r2SCAN predicts that monoclinic CaPtAuSb$_{2}$ (No. 11) has an unscreened free-carrier plasma energy ħω_p of 3.55 eV, a minimum unscreened ħω_p over polarizations of 2.56 eV, a ħω of the lowest plasmon of 12.79 eV, a solar absorptance of an opaque sample of 45 %, a visible light transmittance of a 10 nm film of 32 % and a spectral width of the hyperbolic regime of 0.00 eV. r2SCAN predicts that monoclinic SrTa$_{2}$Si$_{4}$O$_{14}$ (No. 8) has a volume per atom of 14 Å^3/atom. r2SCAN gives orthorhombic Ba$_{2}$InSn$_{3}$ (No. 69) an ε$_{2}$ at 3 eV excluding the intraband (Drude) term of 11 and an ε$_{2}$ at 5 eV excluding the intraband (Drude) term of 5.7. r2SCAN predicts that the $\mathrm{V_{Ge}}^{×}$ defect in monoclinic Sr$_{2}$GeO$_{4}$ (No. 14) (under germanium-rich conditions) has a ΔM$_{net}$ of 0.0 μ_B. r2SCAN+U gives cubic Sr$_{2}$TaMoO$_{6}$ (No. 225) an oxygen electric field gradient (V$_{zz}$) of 2.05 ×10²¹ V/m², a η of the EFG at O of 0.11, a size of the O NMR quadrupolar coupling C$_{Q}$ of 1.27 MHz and a highest NQR transition frequency for O of 0.379 MHz. r2SCAN+rVV10 predicts that La4SbAsSe2 (P2/m) has a size of the As NMR quadrupolar coupling C$_{Q}$ of 8.50 MHz and a highest NQR transition frequency for As of 4.25 MHz. HISS gives a (10$\bar{1}$0)-oriented hexagonal TiNb$_{2}$C surface (No. 194) (8.0 Å slab) a calculated VBM–CBM gap of 0.0 eV. AMSET (on r2SCAN's bands) predicts that tetragonal AgCd$_{2}$BO$_{4}$ (No. 121) (wavelength: 355, thickness: 2000, diameter: 50, bias: 3, gap: HSE06, bands: semilocal, electron mobility: 174) (remark: with an input set by hand) has a hole mobility in the photodiode of 4.6 cm²/Vs. r2SCAN predicts that tetragonal Sc$_{5}$Ni$_{4}$Au (No. 123) has an ε$_{2}$ at 0.5 eV excluding the intraband (Drude) term of 17, an ε$_{2}$ at 0.75 eV excluding the intraband (Drude) term of 17, an ε$_{2}$ at 1 eV excluding the intraband (Drude) term of 13, an ε$_{2}$ at 1.25 eV excluding the intraband (Drude) term of 8.1, an ε$_{2}$ at 1.5 eV excluding the intraband (Drude) term of 6.0 and an ε$_{2}$ at 2 eV excluding the intraband (Drude) term of 6.0. r2SCAN with spin–orbit coupling gives holes in trigonal KNaSO$_{4}$ (No. 156) (remark: The holes are so heavy that they may hop rather than move in bands, which the calculation assumes) a thermoelectric power at room temperature and a carrier density of 1e+18 cm⁻³ of 813 uV/K, a thermoelectric power at room temperature and a carrier density of 1e+19 cm⁻³ of 615 uV/K, a thermoelectric power at room temperature and a carrier density of 1e+20 cm⁻³ of 416 uV/K and a thermoelectric power at room temperature and a carrier density of 1e+21 cm⁻³ of 216 uV/K. r2SCAN predicts that cubic MgPdPtAl (No. 216) has a mean atoms-in-molecules (AIM) charge on Mg of 1.63 e, a mean atoms-in-molecules (AIM) charge on Pd of -1.23 e, a mean atoms-in-molecules (AIM) charge on Pt of -2.27 e and a mean atoms-in-molecules (AIM) charge on Al of 1.87 e. r2SCAN gives BaSr3Sn2 (Pmc21) a vibrational free energy at 50 K of 14 meV/atom, a vibrational free energy at 100 K of 5 meV/atom, a vibrational free energy at 200 K of -28 meV/atom, a vibrational free energy at 298 K of -73 meV/atom, a vibrational free energy at 600 K of -256 meV/atom and a vibrational free energy at 1000 K of -560 meV/atom. PBEsol gives rhombohedral FeIn$_{2}$SnO$_{6}$ (No. 148) (ferromagnetic (10$\bar{1}$0) planes stacked antiferromagnetically) a DOS within ~0.4 eV of E$_{F}$ of 0.375 states/eV per atom, a highest spin magnetic moment among all atomic sites of 3.506 μ_B and a total energy with respect to the ferromagnetically initialised solution of 4.06 meV per Fe atom. r2SCAN with HSE06 band edges predicts that the $\mathrm{Y_{Th}}$ defect in rhombohedral ThNF (No. 166) has a (-/0) defect level above the top of the valence band of 0.04 eV. r2SCAN predicts that tetragonal YPtAu (No. 107) has a real part of the dielectric function at 633 nm of -2.8 and an imaginary permittivity ε″ at 633 nm of 16. HSE06 gives monoclinic NaLiCe$_{2}$Br$_{8}$ (No. 10) a highest Ce on-site moment magnitude within atom-centered spheres of 0.99 μ_B. r2SCAN+rVV10 predicts that tetragonal Sr$_{2}$SnBi$_{4}$ (No. 139) has an unscreened free-carrier plasma energy ħω_p of 6.12 eV, a minimum unscreened ħω_p over polarizations of 4.03 eV, a ħω of the lowest plasmon of 11.70 eV, a −ε$_{1}$/ε$_{2}$ at 633 nm of 1.7, a solar absorptance of an opaque sample of 23 % and a visible light transmittance of a 10 nm film of 38 %. PBEsol, for the best-conducting or the mean polarisation predicts that Hf3O (R-3c) (wavelength: 555, thickness: 200) (remark: above a zero of ε1 at 0.32 eV that is too damped to count) has a lowest plasmon energy for the electric field along the most conductive direction or averaged over directions of 14.52 eV. As measured, TiAg (P4/mmm) has a volume of 17.17 Å³/atom (diffraction). r2SCAN predicts that TiAg (Fd-3m) has a volume per atom of 18 Å^3/atom. r2SCAN+U shifted to the HSE06 gap gives monoclinic Na$_{2}$CeVF$_{8}$ (No. 10) a long-wavelength refractive index of 1.48, an ε$_{∞}$ of 2.20, an index of refraction at 589 nm of 1.49, an optical birefringence (λ → ∞) of 0.065, a Δn(589 nm) of 0.068 and a ν$_{d}$ of 72. r2SCAN+rVV10 gives monoclinic LaAcI$_{4}$ (No. 10) a Fermi-level density of states g(E$_{F}$) in the presence of SOC of 0.71 per eV per atom. r2SCAN gives orthorhombic ZrNbB$_{3}$ (No. 63) a closest B–B contact distance of 1.84 Å, a distance between the nearest niobium and boron atoms of 2.43 Å and a distance between the nearest zirconium and boron atoms of 2.51 Å. r2SCAN gives cubic ordered Ga$_{0.875}$Al$_{0.125}$P (No. 216) a centroid of the Ga-projected phonon DOS of 180 1/cm, a centroid of the Al-projected phonon DOS of 319 1/cm and a centroid of the P-projected phonon DOS of 319 1/cm. SevenNet-l3i5 (machine-learned potential) gives monoclinic HfTi$_{2}$O$_{6}$ (No. 12) a heat of formation of -3.2 eV/atom.